Q: What does GGA-PBEsol give for monoclinic HfO<sub>8</sub>Ta<sub>2</sub>Ti [P2/m] (remark: doubtful)?
A: The formation enthalpy is -3.04 eV/atom.

Task: estimate the DD-RSH-CAM result for a F<sub>Se</sub> center in monoclinic Ag<sub>2</sub>CdGeSe<sub>3</sub>Te [Cm] (2a position with (x, y, z) = (0.85, 0, 0.71)).
Answer: ε(+/0) − E<sub>v</sub> 0.91 eV and E<sub>c</sub> − ε(+/0) 0.01 eV

Q: What does r²SCAN+rVV10 give for monoclinic CdO<sub>4</sub>Sb<sub>2</sub> [C2/m]?
A: The m<sub>dh</sub>* is 1.8 m₀, the VB effective density of states at room temperature is 6.2e+19 per cm³ and the energy spacing of the two uppermost valence bands is 0.10 eV.

Q: What does GGA-PBEsol give for a neutral Fe vacancy in Fe4Rh4Ni5 [P-1] (26-atom cell, from the pure elements)?
A: The ΔE<sub>f</sub> is 1.83 eV.

Q: What does r2SCAN meta-GGA give for tetragonal GaPd<sub>7</sub>Te<sub>2</sub> [I4/mmm]?
A: The formation enthalpy is -0.36 eV/atom.

Task: estimate the r2SCAN meta-GGA result for α-Bi<sub>2</sub>O<sub>3</sub> [P2<sub>1</sub>/c].
Answer: Bi root mean square displacement (1D RMSD) at 0 K 0.033 Å and O root mean square displacement (1D RMSD) at 0 K 0.063 Å

Q: What does r2SCAN meta-GGA give for MoSi2-type AlAu<sub>2</sub> [I4/mmm]?
A: The bulk modulus B is 150 GPa.

Experimentally, Ca2N (R-3m) has a volume of 24.02 Å³/atom (298 K, diffraction).
Q: What does B3LYP give for Ca2N [R-3m]?
A: The volume per atom is 24.5 Å³ per atom.

Q: What does r2SCAN meta-GGA give for the (Al<sub>Zr</sub> + La<sub>Hf</sub>) complex in HfO<sub>4</sub>Zr [Pc] (ordered alloy structure) (remark: the host may rearrange around Al_Zr–La_Hf(0))?
A: The metastable ε(0/-) − E<sub>v</sub> is 0.83 eV.

Task: estimate the r2SCAN meta-GGA result for the (0001) surface of CoPdSb2 [P-3m1] (ending in Pd over Sb).
Answer: workfunction 4.04 eV

Q: What does r2SCAN meta-GGA give for tetragonal CrNiPd<sub>2</sub> [P4/mmm]?
A: The unscreened Drude ħω_p is 4.99 eV, the lowest bare plasma energy over all polarisations is 4.80 eV, the −ε<sub>1</sub>/ε<sub>2</sub> at 633 nm is 0.45, the opaque-surface solar absorptance α<sub>sol</sub> is 31 %, the T<sub>lum</sub> (film thickness 10 nm) is 28 % and the bandwidth of hyperbolic dispersion is 0.00 eV.

Task: estimate the r2SCAN meta-GGA result for tetragonal AuCa<sub>2</sub>Ge [P4/mmm].
Answer: Ca 3d PDOS at E<sub>F</sub> (states/eV/Ca atom) 0.23, Au 5d PDOS at E<sub>F</sub> (states/eV/Au atom) 0.055, Ge 4s PDOS at E<sub>F</sub> (states/eV/Ge atom) 0.031 and Ge 4p PDOS at E<sub>F</sub> (states/eV/Ge atom) 0.68

Task: estimate the HSE06 hybrid DFT result for Tl2CuAuSe4 [I-4].
Answer: calculated E<sub>g</sub> (with SOC) 0.00 eV

Task: estimate the r²SCAN+rVV10 result for monoclinic CrCuP<sub>2</sub>Te<sub>6</sub> [C2].
Answer: sliding barrier ΔE<sub>slide</sub> 1.51 meV/Å^2 and interlayer slip barrier (harder-to-shear interface if there are two) 1.51 meV/Å^2

Task: estimate the r2SCAN meta-GGA result for orthorhombic MoV<sub>11</sub> [Immm].
Answer: calculated band gap 0.00 eV

Task: estimate the HSE06 + SOC result for conduction-band electrons in monoclinic As<sub>4</sub>Ba<sub>2</sub>CaGa<sub>2</sub> [C2/m].
Answer: peak thermoelectric power factor per relaxation time at room temperature 10 ×10¹⁰ W/(m K² s), peak thermoelectric power factor per relaxation time at 600 K 26 ×10¹⁰ W/(m K² s) and peak thermoelectric power factor per relaxation time at 900 K 37 ×10¹⁰ W/(m K² s)

Task: estimate the r2SCAN meta-GGA result for monoclinic AgAsHgS<sub>3</sub> [Cc].
Answer: 46 component of the elastic stiffness tensor in Voigt notation -6.2 GPa

Task: estimate the r2SCAN meta-GGA result for Hf6RuSb2 [P-62m].
Answer: Hf 5d PDOS at E<sub>F</sub> (states/eV/Hf atom) 0.75, Ru 4d PDOS at E<sub>F</sub> (states/eV/Ru atom) 0.58, Sb 5s PDOS at E<sub>F</sub> (states/eV/Sb atom) 0.007 and Sb 5p PDOS at E<sub>F</sub> (states/eV/Sb atom) 0.056

Q: What does r²SCAN+D3(BJ) give for monoclinic C<sub>6</sub>H<sub>4</sub>N<sub>2</sub>O<sub>4</sub> [P2<sub>1</sub>/c]?
A: The E<sub>onset</sub> (α = 10 μm⁻¹) is 2.834 eV, the reflectance at 589 nm is 13.10 %, the index of refraction n for 589 nm light is 2.134, the extinction coefficient at 589 nm is 0.000, the index of refraction n for 193 nm light is 1.621 and the extinction coefficient at 193 nm is 0.928.

Q: What does r2SCAN meta-GGA give for tetragonal Ga<sub>9</sub>Ru<sub>5</sub>Sm<sub>2</sub> [I4/mmm]?
A: The bare plasma frequency ω<sub>pl</sub> is 2.30 eV, the Fermi-surface rms average of v<sub>F</sub> is 3.97 ×10⁵ m/s, the ρ<sub>0λ</sub> product is 43.0 ×10⁻¹⁶ Ω m², the lowest plasma frequency ω<sub>p</sub> is 2.19 eV, the maximum plasma frequency is 2.50 eV and the ρλ product along the best axis is 40.1 ×10⁻¹⁶ Ω m².

Task: estimate the r²SCAN+rVV10 with HSE06 band edges result for the BaF<sub>2</sub> (110)/Lu<sub>2</sub>WO<sub>6</sub> (001) heterojunction.
Answer: valence band offset ΔE<sub>v</sub> (positive if lower in the substrate) -2.35 eV and conduction band offset ΔE<sub>c</sub> (positive if lower in the substrate) 1.74 eV

Q: What does r2SCAN meta-GGA give for hexagonal CuGdSi [P6<sub>3</sub>/mmc]?
A: The calculated band gap is 0.00 eV.

Task: estimate the r²SCAN+rVV10 result for orthorhombic BiPdTe [Pmn2<sub>1</sub>].
Answer: bare plasma frequency ω<sub>pl</sub> 4.36 eV, Fermi-surface rms average of v<sub>F</sub> 6.06 ×10⁵ m/s, ρ<sub>0λ</sub> product 16.9 ×10⁻¹⁶ Ω m², lowest plasma frequency ω<sub>p</sub> 4.13 eV, maximum plasma frequency 4.77 eV and ρλ product along the best axis 14.3 ×10⁻¹⁶ Ω m²

Task: estimate the MACE-MPA-0 (machine-learned potential) result for tetragonal BaMg<sub>2</sub>Si<sub>2</sub>Sr [P4mm] (ε = -3.6% along [100], all other strain components zero).
Answer: strain energy 9.105 meV/atom and uniaxial normal stress (compression negative) -2.981 GPa